First-principles data

Formula, Symmetry, Case, experiment, Theory, Remark, Volume [Å³ per atom]
Br4CoCs2, P21/m, -, -, r2SCAN+U+rVV10, -, 37.0
Pd2SnU2, P4/mbm, -, -, r2SCAN meta-GGA, doubtful: the cell isn't fully relaxed, 22.6
Fe3MoSi2, P4/mmm, -, -, r2SCAN meta-GGA, -, 11.0
Ca2CdO6Te, R3, -, -, r2SCAN-L, -, 13.3
C6H4ClP3, P-1, -, -, rVV10, -, 14.2
AsRhSc, P-62m, -, -, r2SCAN meta-GGA, -, 16.3
BrCaCsI3Rb, Imm2, -, -, DFT (PBEsol), -, 45.1
GeN, R-3, -, -, r2SCAN meta-GGA, -, 14.8
K6O4Zn, P63mc, -, -, r2SCAN meta-GGA, -, 18.3
GaGePd6Sr2, C2/m, -, -, r2SCAN meta-GGA, -, 20.8
KPrCr2O8, P-3m1, -, -, r2SCAN meta-GGA, -, 18.6
NbS2, P63/mmc, -1% [11-20] uniaxial strain, -, r2SCAN+D3(BJ), -, 19.0
V2Mo3, R-3m, -, -, DFT (PBEsol), -, 14.3
ClInS4Sb2, C2/m, -, "volume 24.32 Å³/atom (293 K, diffraction)", MS2, -, 24.9
Sn2TiZr3, Ibam, -, -, r2SCAN meta-GGA, -, 22.1
NRhSr2Zn, P4/mmm, -, -, DFT (PBEsol), -, 21.4
GeNi6Si, P4/mmm, +1% [100] uniaxial strain, -, r2SCAN meta-GGA, -, 10.8
Al2GaP3, P3m1, -1.6% [0001] uniaxial strain, -, MACE-MPA-0 (machine-learned potential), -, 20.6
PF5, I4/m, -, -, r2SCAN+rVV10, -, 11.2
GaNi3Pt4, I4/mmm, -, -, PET-OMat-S (machine-learned potential), -, 13.7
C4Ta3Ti2V, C2, -, -, r2SCAN meta-GGA, -, 12.3
CdSc2Si2, P4/mbm, -, -, WC, -, 18.0
RbLi2P, R-3m, -, -, PET-MAD-S 1.6 (machine-learned potential), -, 23.7
CuSnIrS4, Imma, -, -, r2SCAN meta-GGA, -, 18.8
FeMg4Rh5, P4/mmm, -, -, r2SCAN meta-GGA, -, 14.4
Ga3PSb2, P3m1, -, -, OFR2, -, 25.4
K2ZrWN4, I-4, -, -, r2SCAN meta-GGA, -, 18.6
PdPtTi10, C2/m, -, -, DFT (PBEsol), -, 15.9
Ru2GaAs, P4/mmm, -, -, r2SCAN meta-GGA, -, 13.7
VRuP, P21/m, -, -, r2SCAN meta-GGA, -, 13.3
IrRu, P-3m1, (0001) in-plane biaxial strain of -3%, -, DFT (PBEsol), -, 13.2
Cu2Ga8Na, I4/mmm, -, -, r2SCAN meta-GGA, -, 17.4